{"compound": "Fm-3m LaS(100) on F-43m ZnS(100), fit 2", "method": "r2SCAN+rVV10 with HSE06 band edges", "remark": "this method failed a lab check: a barrier's change between two metals on one substrate", "electron barrier height [eV]": 0.747, "hole barrier height [eV]": 2.66}
{"compound": "InTiI4", "space_group": "C2/m, #12", "method": "r2SCAN+U+rVV10", "total magnetic moment per atom [μB/atom]": 0.00}
{"compound": "ZrS", "space_group": "F-43m", "observed": "ZrS (P4/nmm): volume = 19.88 Å³/atom (diffraction)", "method": "DFT (r2SCAN)", "mean atomic volume [A^3/atom]": 23.5}
{"compound": "AgCrO3F", "space_group": "C2/m, #12", "method": "DFT (r2SCAN)", "b-axis hole mass m_h,b [m0]": 1.9, "m*_h,a [m0]": 4.3, "m_h* (⊥ ab plane) [m0]": 25}
{"compound": "La2Y2S3", "space_group": "C2/m, #12", "method": "r2SCAN+rVV10", "width of the hyperbolic region [eV]": 0.00, "mean interband ε″ (800–2500 nm)": 30}
{"compound": "CaSn2F6", "space_group": "P-1, #2", "system": "Li-for-Ca substitution", "method": "r2SCAN+rVV10 with HSE06 band edges", "no-phonon line energy for electron trapping by the defect in charge state 0 [eV]": 3.00, "Franck–Condon shift for electron capture at charge 0 [eV]": 1.26, "mean phonon energy ħω for electron capture at q = 0 [meV]": 47, "lower bound to the Huang-Rhys S factor for electron capture at a centre in charge state 0": 26.7, "classical barrier for nonradiative electron capture in the 0 charge state [eV]": 0.60, "peak emission energy E_em for electron capture at charge 0 (if radiative) [eV]": 1.74}
{"compound": "SrCuO2(O2)", "space_group": "P-1, #2", "method": "DFT (r2SCAN)", "root-mean-square displacement of Sr along one axis at 0 K [angstrom]": 0.042, "root-mean-square displacement of Cu along one axis at 0 K [angstrom]": 0.041, "root-mean-square displacement of O along one axis at 0 K [angstrom]": 0.063}
{"compound": "RuN2", "space_group": "Pnnm", "system": "neutral Ru vacancy, Ru-rich", "method": "DFT (r2SCAN)", "E_form [eV]": 1.61}
{"compound": "CdZr2Mo", "space_group": "P4/mmm", "method": "DFT (PBEsol)", "density of states N(E) averaged over approximately E_F ± 0.2 eV [states/eV per atom]": 0.843}
{"compound": "Ac2MgCrO6", "space_group": "P21/c, #14", "method": "r2SCAN+U", "distance to the convex hull [meV atom⁻¹]": 0.0, "D_calc [g/cm³]": 8.46, "formation energy E_f calculated with spin–orbit coupling (SOC) [eV/atom]": -3.221}
{"compound": "Au3Sn2Sb", "space_group": "C2/c, #15", "method": "DFT (r2SCAN)", "mean atomic volume [A^3/atom]": 25.3}
{"compound": "Ba2SrMgO", "space_group": "P4/mmm", "system": "neutral Ba-on-Mg antisite, 30-atom cell", "method": "DFT (LDA)", "density of states N(E) averaged over approximately E_F ± 0.4 eV [states/eV per atom]": 0.790}